DFT results

PbZrO3 (space group R3c) / HSE06 / calculated lowest direct bandgap 4.13 eV
Al2Ge (space group I4/mcm) / PBEsol / density of states within about 0.2 eV of the Fermi energy 0.387 states/eV per atom / Drude plasma energy ħω_p averaged over directions 8.604 eV / ħω_p,ab 8.358 eV / Drude plasma frequency for light polarized along c 9.075 eV / product of resistivity and electron mean free path, averaged over directions 7.834 10⁻¹⁶ Ω m² / basal-plane resistivity scaling figure of merit (ρ0λ) 8.304 10⁻¹⁶ Ω m²
cubic GaP(110) surface, film thickness 9.7 Å / PBEsol+D3(BJ) / calculated min. direct gap 1.637 eV; vs expt.: bulk GaP (F-43m): smallest direct gap = 2.8 eV
Li3Pt3BeB (space group P-6) / r2SCAN / total magnetic moment per atom 0.00 Bohr magnetons per atom
Sc2Cu4As5 (space group I4/mmm) / r2SCAN+rVV10 / formation enthalpy -0.57 eV per atom
CuRh (space group P-3m1), cell parameters taken from RuRh / PET-MAD-S 1.6 (machine-learned potential) / wavenumber of the lowest-lying optical phonon at the Brillouin zone centre (negative if imaginary) 81.49 1/cm
Si: silicon with 5 H added, structure dc1624 / r2SCAN / relative energy (starting structure = 0) -1.35 eV
Li2SnTeO6 (space group R3) / r2SCAN / mass per unit volume 5.73 g/cm^3 / formation energy ΔEcp relative to the most competing phases 17 meV atom⁻¹ / cohesive energy 4.30 eV per atom
HfZrO3Te (space group Pmm2), free-standing 2D crystal, number of layers: 1 / PET-OMat-S+D3(BJ) (machine-learned potential) / cleavage energy Ecl 0.46 J m-2
In2AlPAs2 (space group I-4m2) / PBEsol / bulk modulus B 65 GPa
KNb3S6 (space group P-3m1), wavelength: 555, thickness: 200 / r2SCAN / minimum principal-axis plasma energy ħω_p,min 0.03 eV / ωp,mid/ωp,max (principal values) 1 / reflectance at 555 nm 22 % / plasmonic quality factor −ε1/ε2 at 555 nm 0.00 / lightness in CIE L*a*b* colour space 54 / a* (redness/greenness) -1
Ca3C3O (space group P4/mmm) / r2SCAN / calculated bandgap 0.52 eV
ordered CsBr0.5Cl2.5 (space group P2_1/c) / HSE06 / formation enthalpy -1.12 eV per atom
A15 Mo3Pt (space group Pm-3n) / WC / density of states within about 0.2 eV of the Fermi energy 1.012 states/eV per atom
AlB2-type TaB2 (space group P6/mmm) / r2SCAN / product of resistivity and electron mean free path, averaged over directions 5.730 10⁻¹⁶ Ω m² / basal-plane resistivity scaling figure of merit (ρ0λ) 5.832 10⁻¹⁶ Ω m² / ρλ product along [001] 5.535 10⁻¹⁶ Ω m² / Poisson's ratio from the Hill-averaged bulk and shear moduli 0.227 / isotropic aggregate VP 6.972 km/s / shear sound speed (polycrystalline) 4.144 km/s
Cd2PCl2 (space group P2_1/c) / HSE06 / calculated bandgap 2.38 eV
Sr2AgAu (space group Amm2) / isotropic Eliashberg theory in PBEsol / isotropic Migdal–Eliashberg critical temperature 0.0 K
wurtzite MgTe (space group P6_3mc) / PBEsol / bulk modulus B 36 GPa
B3 AlP, (001) plane strained biaxially by +1%, remaining dimensions unchanged / PBEsol / calculated min. direct gap 2.928 eV; vs expt.: unstrained AlP (cubic, F-43m): smallest direct gap = 3.6 eV (4.2 K, at Γ point)
TlSbB2O6 (space group Cc) / r2SCAN / mass per unit volume 5.77 g/cm^3 / cohesive energy 5.38 eV per atom
HT-LiCoO2 / G0W0 from r2SCAN, before the exciton / calculated Eg (G0W0, no excitonic correction) 2.95 eV
ordered CdSe0.5Te0.5 (space group P3m1), +0.8% (0001) biaxial strain / PBE+D3 / wavenumber of the lowest-lying optical phonon at the Brillouin zone centre (negative if imaginary) 25.35 1/cm
half-Heusler LiAlSi, -1% (110) biaxial strain / MACE-MPA-0 (machine-learned potential) (remark: without LO-TO splitting) / highest optical phonon frequency at Γ 361 1/cm
CaGe2F6 (space group P4_2/m) / PBE / formation enthalpy -2.71 eV per atom
ordered Ga0.75Al0.25P (space group I-42m) / PBEsol / mass per unit volume 3.700 g/cm^3 / mean NN distance 2.357 Å / unit-cell parameter a 5.447 Å / cell parameter along the c axis 10.89 Å / average distance from the P site to its 4 nearest neighbors 2.359 Å
In2Nb4O11 (space group R-3c) / r2SCAN / average volume per atom 12.7 Å^3/atom
BiHgO2I (space group Pnma) / r2SCAN+rVV10 / formation enthalpy -0.83 eV per atom
rutile OsO2 / PBEsol (remark: without LO-TO splitting) / highest optical phonon frequency at Γ 742 1/cm; vs expt.: highest zone-centre phonon = 725 cm⁻¹ (single crystal, 295 K, Raman)
W3Ta2 (space group R-3m) / optB86b-vdW / density of states within about 0.2 eV of the Fermi energy 0.406 states/eV per atom
bromellite (BeO) / PBEsol / mh* (harmonic average over directions) 1.027 m₀ / shear modulus (VRH average) 154.1 GPa / Hill-averaged Young's modulus 373.9 GPa / C11 435.9 GPa / C12 125.5 GPa; vs expt.: shear modulus = 162 GPa (bromellite, 298 K), Young's modulus = 350 GPa (wurtzite, ceramic), C11 = 470 GPa (bromellite), C12 = 126.5 GPa (wurtzite, single crystal, 298 K, adiabatic)
zinc-blende InSb (space group F-43m) / r2SCAN+rVV10 / mass per unit volume 5.67 g/cm^3 / formation energy ΔEcp relative to the most competing phases -183 meV atom⁻¹ / cohesive energy 2.92 eV per atom; vs expt.: density = 5.79 g/cm³ (single crystal, 298 K), cohesive energy = 128 kcal/mol (zincblende)
TiAgIr2 (space group P4/mmm), on the lattice of TiAgAl2 / PBEsol / wavenumber of the lowest-lying optical phonon at the Brillouin zone centre (negative if imaginary) 31.24 1/cm / e-ph resistivity at 300 K (I ∥ ab) 42.47 μΩ·cm / c-axis electron-phonon resistivity at 300 K 61.97 μΩ·cm / EPC constant λ 0.578 / mean free path of electrons at 300 K 2.781 nm